First-principles data

## Hf₂CuAl₅ intermetallic (P4/mmm)
DFT (r2SCAN) results
volume: 16.2 Å³ per atom

## Ba₅PdPb₄ intermetallic (P-1)
DFT (r2SCAN) results
volume: 39.8 Å³ per atom

## CsGeI₃ (Pmn2₁)
r2SCAN+rVV10 results
ΔEf: -0.93 eV atom⁻¹

## NdCrB2S (P3m1)
DFT-PBE results
density ρ: 6.25 g/cm³
DOS(EF): 0.12 per eV per atom

## CdGa₂Se₄ (cadmium gallium selenide) (I-4), keeping the CdGa₂S₄ lattice
DFT (LDA) results
electron effective mass: 0.13 mₑ
measured: unstrained CdGa2Se4 (I-4): electron mass = 0.14 m_e (single crystal, 13 K, analysis of measured exciton spectra)

## AlBPSb (P3m1)
DFT-PBE results
calculated bandgap: 0.71 eV

## TlHgCl3 (Pnma)
hybrid DFT (HSE06) results
calculated bandgap: 3.45 eV
measured: band gap = 2.74 eV (single crystal, 292 K, optical absorption edge)

## K₃As (potassium arsenide) (P6₃/mmc)
DFT (r2SCAN) results
volume: 37.2 Å³ per atom
measured: volume = 36.99 Å³/atom (diffraction)

## Li4SnS3 (R-3m)
DFT (r2SCAN) results
volume: 18.0 Å³ per atom

## Rb2TiO3 (Cmce)
r2SCAN+rVV10 results
magnetization M: 0.00 μB per atom

## L12 ThIn₃
phonons alone in PBEsol, at 300 K results
electron mean free path λ (300 K): 13.2 nm

## ScMn₆Ge₄Sb₂ (P6/mmm)
DFT (r2SCAN) results
density ρ: 7.21 g/cm³
E_compound − E_competing phases: 157 meV per atom
cohesive energy Ec: 3.56 eV atom⁻¹
DOS(EF): 0.58 per eV per atom

## Cs₃CoF₆ (cesium cobalt fluoride) (I4/m)
r2SCAN+U results
density ρ: 4.57 g/cm³
E_compound − E_competing phases: -12 meV per atom

## Y₂PoS (R-3m)
r2SCAN+rVV10 results
magnetization M: 0.00 μB per atom

## wurtzite AlN, (0001) plane strained biaxially by -2.25%
HSE06@PBE results
calculated bandgap: 5.94 eV
measured: unstrained AlN (P63mc): band gap = 6.23 eV (300 K)

## CuBr (copper bromide) (P-3m1)
r2SCAN+rVV10 results
volume: 21.7 Å³ per atom
measured: CuBr (F-43m): volume = 23.09 Å³/atom (diffraction)